formula  space group  system  experimental value  theory  remark  result
trigonal Sn₃Se₂S  P-3m1, trigonal  -  -  hybrid DFT (HSE06)  -  computed band gap with SOC 0.18 eV
orthorhombic CuAuZn₃  Cmcm, orthorhombic  -  -  DFT (r2SCAN)  -  computed band gap with SOC 0.00 eV
hexagonal Zr₂PdPtAl₂  P-6m2, hexagonal  -  -  DFT (r2SCAN)  -  computed band gap with SOC 0.00 eV
rhombohedral Ca₂NpIr₃  R-3m, rhombohedral  -  -  DFT (r2SCAN)  -  computed band gap with SOC 0.00 eV
cubic Tl₄CeU₃S₁₂  Im-3m, cubic  -  -  r²SCAN+rVV10  -  computed band gap with SOC 0.38 eV
rhombohedral Li₄Tb₃DyTe₈  R-3m, rhombohedral  -  -  hybrid DFT (HSE06)  4f levels left out  computed band gap with SOC 1.21 eV
MgSiP0.5As1.5  I-42d  random alloy  -  hybrid DFT (HSE06)  -  computed band gap with SOC 1.79 eV; computed band gap bowing parameter 0.19 eV
orthorhombic PdTe₂  Pnnm, orthorhombic  -  PdTe2 (P-3m1): band gap = 0 eV (a metal, no gap)  hybrid DFT (HSE06)  -  computed band gap with SOC 0.00 eV